First-principles data

Formula  Space group  Method  Atomic volume [Å³ per atom]  experiment
ordered Sr2Mg0.5Zn0.5AlIn2  #1  HSE06  28  -
C19H18FNO  #4  r2SCAN+rVV10  9  -
KUSe4  C2/m  r2SCAN+rVV10  29  -
TaIr  #11  r2SCAN  16  TaIr (Pmma): volume = 15.47 Å³/atom (diffraction)